formula & method & cell volume V [Å³] \\
\hline
NaC6O3N3H15Br (P31c, Z = 2, 153 K, diffraction) & experiment & 499.1 \\
BaTiO3 (cubic, Pm-3m, Z = 1, above 120 C) & experiment & 64.44 \\
C4H6O4N3Cl (P21/c, Z = 4, 298 K, diffraction) & experiment & 749.1 \\
U2N3 (hexagonal, P-3m1, Z = 1) & experiment & 68.76 \\
PtAl (FeSi type, P213, Z = 4) & experiment & 115.2 \\
SrWO4 (I41/a, 24 atoms per cell, powder, diffraction) & experiment & 350.7 \\
C2H4O2N (Pbca, 72 atoms per cell, 120 K, diffraction) & experiment & 603.6 \\
SrB6 (CaB6 type (D21), Pm-3m, Z = 1) & experiment & 74.09 \\